- cubic ScPd in Pm-3m: r²SCAN with the coupling to phonons Sommerfeld coefficient γ (r2SCAN, SOC-corrected where applicable) 3.81 mJ/(mol K²); vs experiment: Sommerfeld coefficient 3.68 mJ/(mol K²) (CsCl type)
- hexagonal YRu3B2 in P6/mmm, spin-orbit: if heavy: r²SCAN with the coupling to phonons Sommerfeld coefficient γ (r2SCAN, SOC-corrected where applicable) 13.76 mJ/(mol K²); vs experiment: Sommerfeld coefficient 14.88 mJ/(mol K²) (at a low temperature, from the heat capacity, on a polycrystal)
- rock-salt ZrN in Fm-3m: r²SCAN with the coupling to phonons Sommerfeld coefficient γ (r2SCAN, SOC-corrected where applicable) 2.82 mJ/(mol K²); vs experiment: Sommerfeld coefficient 2.66 mJ/(mol K²) (B1, low-temperature specific heat)
- Ca in Im-3m: r²SCAN with the coupling to phonons Sommerfeld coefficient γ (r2SCAN, SOC-corrected where applicable) 4.39 mJ/(mol K²); vs experiment: Ca (Fm-3m): Sommerfeld coefficient 2.9 mJ/(mol K²) (from the heat capacity)
- orthorhombic Nb2C in Pnma: r²SCAN with the coupling to phonons Sommerfeld coefficient γ (r2SCAN, SOC-corrected where applicable) 1.63 mJ/(mol K²); vs experiment: NbC0.5 (alloy, orthorhombic): Sommerfeld coefficient 0.839 mJ/(mol K²)
- B20 NiSi in P2_13: r²SCAN with the coupling to phonons Sommerfeld coefficient γ (r2SCAN, SOC-corrected where applicable) 1.61 mJ/(mol K²); vs experiment: NiSi (Pnma): Sommerfeld coefficient 1.73 mJ/(mol K²)
- La7Pd3 in P63mc: r²SCAN with the coupling to phonons Sommerfeld coefficient γ (r2SCAN, SOC-corrected where applicable) 39.87 mJ/(mol K²); vs experiment: Sommerfeld coefficient 50.2 mJ/(mol K²) (above 1.45 K, from the normal-state heat capacity, on a polycrystal)
- 9R Li: r²SCAN with the coupling to phonons Sommerfeld coefficient γ (r2SCAN, SOC-corrected where applicable) 1.51 mJ/(mol K²); vs experiment: Li (bcc, Im-3m): Sommerfeld coefficient 1.63 mJ/(mol K²)
- rock-salt TiC in Fm-3m, spin-orbit: if heavy: r²SCAN with the coupling to phonons Sommerfeld coefficient γ (r2SCAN, SOC-corrected where applicable) 0.71 mJ/(mol K²); vs experiment: Sommerfeld coefficient 0.51 mJ/(mol K²) (B1 (NaCl type))